{"formula": "CoIn2S4", "sg": "I-4", "xc": "r²SCAN", "directional harmonic mean hole mass ⟨1/mh*⟩⁻¹ [m_0]": 1.157, "maximum atom-resolved spin moment [μB]": 2.353}
{"formula": "AgCu2PdCl6", "sg": "R-3", "xc": "HSE", "calculated VBM–CBM gap [eV]": 0.00}
{"formula": "chalcopyrite-type ZnGeP2", "experiment": "band gap = 2.0 eV (single crystal, absorption edge and electroreflectance)", "xc": "HSE", "calculated VBM–CBM gap [eV]": 1.91}
{"formula": "Na2UO4", "sg": "P2/m", "experiment": "Na2UO4 (phase not stated): density = 5.51 g/cm³", "xc": "r2SCAN+rVV10", "mass density [g/cc]": 5.47, "energy relative to competing phases [meV per atom]": 42, "cohesive energy (E_coh) [eV atom⁻¹]": 5.60}
{"formula": "langasite-type Sr3Al3NbSi2O14", "case": "p-type transport", "xc": "HSE06 + spin-orbit coupling", "maximum S²σ/τ at 300 K [×10¹⁰ W/(m K² s)]": 16, "maximum S²σ/τ at 600 K [×10¹⁰ W/(m K² s)]": 15, "maximum S²σ/τ at 900 K [×10¹⁰ W/(m K² s)]": 15}
{"formula": "FeCoSi2", "sg": "R3", "xc": "r²SCAN", "maximum magnetic moment on an individual atom [μB]": 0.63, "magnetization [T]": 0.27, "modulus of the electron spin polarization P(EF) [%]": 90, "energy of the lowest non-ferromagnetic order relative to the ferromagnetic state [meV per magnetic atom]": 19}
{"formula": "LaPt2Si2", "sg": "I4/mmm", "xc": "r²SCAN", "bulk elastic modulus [GPa]": 137}
{"formula": "Ti5NbTe2", "sg": "P-4m2", "case": "(210) surface", "xc": "r2SCAN+rVV10", "surface energy per unit area [J/m2]": 1.71}
{"formula": "CdS", "sg": "P42/mnm", "experiment": "CdS (P63mc): shear modulus = 15 GPa, Young's modulus = 42 GPa", "xc": "GAM", "modulus of rigidity (Hill average) [GPa]": 14.70, "Hill Young's modulus EH [GPa]": 39.76, "single-crystal elastic constant C11 [GPa]": 57.21, "single-crystal elastic constant C12 [GPa]": 34.16, "single-crystal elastic constant C13 [GPa]": 36.69, "single-crystal elastic constant C33 [GPa]": 82.27}
{"formula": "WTe2", "sg": "P-6m2", "case": "sheet, 2 layers", "xc": "rVV10", "surface ionization energy [eV]": 4.78}
{"formula": "ZnGaPS", "sg": "R3m", "xc": "r²SCAN", "remark": "signs depend on the cell's orientation", "piezoelectric stress coefficient e15 [C/m2]": 0.03, "piezoelectric stress coefficient e22 [C/m2]": 0.03, "piezoelectric stress coefficient e31 [C/m2]": 0.04, "piezoelectric stress coefficient e33 [C/m2]": 0.02}
{"formula": "BaGeF6", "sg": "R-3m", "xc": "HSE", "calculated VBM–CBM gap [eV]": 8.51}
{"formula": "Sr5P8", "sg": "C2/m", "case": "temperature: 300 K", "xc": "r2SCAN+rVV10", "lattice thermal conductivity along the a axis [W/(m·K)]": 2.8, "b-axis lattice thermal conductivity [W/(m·K)]": 2.8, "LTC along the c-axis [W/(m·K)]": 2.9}
{"formula": "Li2Ni3O6", "sg": "P-1", "xc": "r2SCAN+U", "valence-band hole effective mass at an angle of 18° to a [m_0]": 1.4, "effective hole mass at 22 degrees from the direction perpendicular to the a–c plane [m_0]": 3.1, "hole mass 15° off [10−1] [m_0]": 5.6}
{"formula": "LaYC3", "sg": "I213", "xc": "r²SCAN", "per-atom electron population of the occupied La(5d) states": 2.0, "DOS-weighted average of E − EF over occupied La 5d states [eV]": -3.33, "per-atom electron population of the occupied La(4f) states": 0.2, "DOS-weighted average of E − EF over occupied La 4f states [eV]": -2.53, "per-atom electron population of the occupied Y(4d) states": 1.8, "DOS-weighted average of E − EF over occupied Y 4d states [eV]": -2.84}
{"formula": "RbSmO2", "sg": "R-3m", "case": "substitutional zirconium impurity at the samarium site (Zr_{Sm})", "xc": "r2SCAN with HSE06 band edges", "remark": "further charges may be stable", "number of unpaired electrons outside 4f shells in charge state +1": 0.00, "number of unpaired electrons outside 4f shells in charge state 0": 1}
{"formula": "Sr2SnO4", "sg": "Cmce", "case": "-1% (100) biaxial strain", "experiment": "unstrained Sr2SnO4 (Cmce): optical gap = 4.6 eV (roughly, at an unstated temperature, by optical absorption)", "xc": "GGA-PBEsol", "calculated VBM–CBM gap [eV]": 3.09}
{"formula": "brannerite-type MgV2O6", "sg": "C2/m", "xc": "r²SCAN", "calculated ∂Eg/∂(ln V) [eV]": 1.83, "calculated logarithmic volume derivative of the minimum direct bandgap [eV]": 2.14, "B [GPa]": 33.1}
{"formula": "YTa6Sn6", "sg": "P6/mmm", "case": "119Sn Mössbauer spectroscopy", "xc": "r²SCAN", "mean IS (vs. CaSnO3 or SnO2) [mm/s]": 1.69}
{"formula": "Bi2NiRhO6", "sg": "P21/c", "xc": "r2SCAN+U", "DOS at EF [per eV per atom]": 0.24}
{"formula": "ZnAu2O4", "sg": "I41/a", "xc": "HSE", "calculated VBM–CBM gap [eV]": 2.82}
{"formula": "film of barium bismuthate (10-1) on barium stannate (110)", "xc": "r2SCAN+rVV10", "W_sep [J/m2]": 2.54, "shortest interatomic distance across the interface [Å]": 2.03, "dipole potential step across the interface [eV]": -0.152}
{"formula": "Ca3Y4S8", "sg": "C2/m", "xc": "r²SCAN", "interband imaginary permittivity ε″ at 0.5 eV": 0.94, "interband imaginary permittivity ε″ at 0.75 eV": 1.6, "interband imaginary permittivity ε″ at 1 eV": 0.56, "interband imaginary permittivity ε″ at 1.25 eV": 0.55, "interband imaginary permittivity ε″ at 1.5 eV": 0.84, "interband imaginary permittivity ε″ at 2 eV": 0.41}
{"formula": "MnB4", "sg": "Pnnm", "experiment": "MnB4 (monoclinic, Peierls-distorted, P21/c): bulk modulus = 254 GPa (synchrotron powder X-ray diffraction in diamond anvil cell)", "xc": "r²SCAN", "bulk elastic modulus [GPa]": 280}
{"formula": "Zr6Al5C9", "sg": "P63/mmc", "xc": "r2SCAN+rVV10", "V/N [Å³/atom]": 12.2}
{"formula": "La2NiCuSi4", "sg": "Amm2", "xc": "r²SCAN", "stiffness coefficient c44 [GPa]": 81.5, "stiffness coefficient c55 [GPa]": 89.8, "stiffness coefficient c66 [GPa]": 69.8}
{"formula": "TaPt3Se8", "sg": "C2/m", "case": "uniaxial strain ε = -1.6% along [001]", "xc": "r2SCAN+D3(BJ)", "largest Ta–ligand distance in the first coordination shell [Å]": 2.609, "⟨ε⊥⟩ [%]": 0.676}
{"formula": "MgCu2F12", "sg": "P-4m2", "case": "at 0.5 GPa", "xc": "r2SCAN+rVV10", "directional harmonic mean hole mass ⟨1/mh*⟩⁻¹ [m_0]": 1.878}
{"formula": "Gd2PdAuSe5", "sg": "P-1", "xc": "r2SCAN+rVV10", "V/N [Å³/atom]": 23.1}
{"formula": "Er3Cu4Si4", "sg": "Immm", "xc": "r²SCAN", "E_f [eV atom⁻¹]": -0.69}
{"formula": "BiGeTe3", "sg": "P-31m", "case": "Te vacancy", "xc": "r2SCAN+rVV10 with HSE06 band edges", "remark": "further charges may be stable", "ε(2-/0) − Ev [eV]": 0.61, "Ec − ε(2-/0) [eV]": 0.14}
{"formula": "Ga2S2Se", "sg": "Cc", "xc": "HISS+SOC", "calculated smallest direct gap [eV]": 3.414}